{"formula": "Cs4Na3NbAs4", "sg": "P-42m", "xc": "DFT-r2SCAN", "average volume per atom [Å3/atom]": 34}
{"formula": "Sc2BGe2", "sg": "I4/mmm", "xc": "DFT-r2SCAN", "average volume per atom [Å3/atom]": 19}
{"formula": "HfK₄O₆Ti", "sg": "Cm", "xc": "DFT-r2SCAN", "average volume per atom [Å3/atom]": 17}
{"formula": "Cl₃FS", "sg": "I4̄2m", "xc": "r2SCAN+D4", "average volume per atom [Å3/atom]": 25}
{"formula": "NbO₄Ti", "sg": "C2/m", "xc": "r2SCAN+D4", "average volume per atom [Å3/atom]": 11}
{"formula": "ω-Ti", "case": "at 12 GPa", "xc": "DFT-PBEsol", "average volume per atom [Å3/atom]": 15, "experiment": "Ti (P63/mmc) at ambient pressure: volume = 17.66 Å³/atom (diffraction)"}
{"formula": "Ag₃Se₂Tl", "sg": "C2/m", "xc": "DFT-PBE", "average volume per atom [Å3/atom]": 25}
{"formula": "BiCdSn", "sg": "C2/m", "xc": "DFT-r2SCAN", "average volume per atom [Å3/atom]": 35}
{"formula": "CsGaSe₃Zn", "sg": "Amm2", "xc": "DFT-r2SCAN", "average volume per atom [Å3/atom]": 29}
{"formula": "F₉UXe", "sg": "P1̄", "xc": "r2SCAN+D4", "average volume per atom [Å3/atom]": 16}
{"formula": "AlIS", "sg": "Pca2₁", "xc": "r2SCAN+rVV10", "average volume per atom [Å3/atom]": 31}
{"formula": "B₆Co₂₁W₂", "sg": "Fm3̄m", "xc": "DFT-r2SCAN", "average volume per atom [Å3/atom]": 10, "experiment": "volume = 9.97 Å³/atom (diffraction)"}
{"formula": "CoGa₂Ni", "sg": "Fm3̄m", "xc": "DFT-r2SCAN", "average volume per atom [Å3/atom]": 12}
{"formula": "O₂RbTl", "sg": "R3̄m", "xc": "DFT (LDA)", "average volume per atom [Å3/atom]": 16}
{"formula": "Li2SeO3", "sg": "C2/m", "xc": "optB86b-vdW", "average volume per atom [Å3/atom]": 14}
{"formula": "CdHgS2", "sg": "P3m1", "xc": "DFT-PBE", "average volume per atom [Å3/atom]": 26}